We ran MACE-MPA-0 (machine-learned potential) on Ge2 Pd6 Si1 (No. 174) (remark: without LO-TO splitting) and found that its highest zone-center phonon frequency is 301 cm⁻¹. We ran SevenNet-l3i5 (machine-learned potential) on the cesium iridium selenide CsIrSe2 (P-3m1) (on the lattice of CsIrS2) (remark: without LO-TO splitting) and found that its highest zone-center phonon frequency is 217 cm⁻¹. When Co1 Ni1 Ta4 (No. 97) is calculated with PBEsol (remark: without LO-TO splitting), the highest zone-center phonon frequency is 339 cm⁻¹. We ran PBEsol on zinc blende InSb (+3% equibiaxial strain in (001)) (remark: without LO-TO splitting) and found that its highest zone-center phonon frequency is 168 cm⁻¹. Experimentally, unstrained InSb (F-43m) has a highest zone-centre phonon of 184.8 cm⁻¹. We ran LDA on SrIn2H2 (P-3m1) (remark: without LO-TO splitting) and found that its highest zone-center phonon frequency is 1214 cm⁻¹. When H7 Na5 O18 Se4 (No. 2) is calculated with r2SCAN (remark: has imaginary modes; without LO-TO splitting), the highest zone-center phonon frequency is 3631 cm⁻¹. We ran r2SCAN on Co3 Ge1 Ni1 Si3 (No. 146) (remark: without LO-TO splitting) and found that its highest zone-center phonon frequency is 421 cm⁻¹. When Cs3 H5 Zn1 (No. 140) is calculated with r2SCAN (remark: without LO-TO splitting), the highest zone-center phonon frequency is 1507 cm⁻¹. We ran HSE06 on ZrAgGa2 (P4/mmm) (remark: without LO-TO splitting) and found that its highest zone-center phonon frequency is 220 cm⁻¹. We ran r2SCAN on Ag1 Er1 S2 (No. 109) (remark: without LO-TO splitting) and found that its highest zone-center phonon frequency is 295 cm⁻¹. We ran HSE06 on B1 Te1 Zr2 (No. 166) (remark: without LO-TO splitting) and found that its highest zone-center phonon frequency is 515 cm⁻¹. When Co1 Ge1 V1 (No. 216) is calculated with WC (remark: without LO-TO splitting), the highest zone-center phonon frequency is 294 cm⁻¹.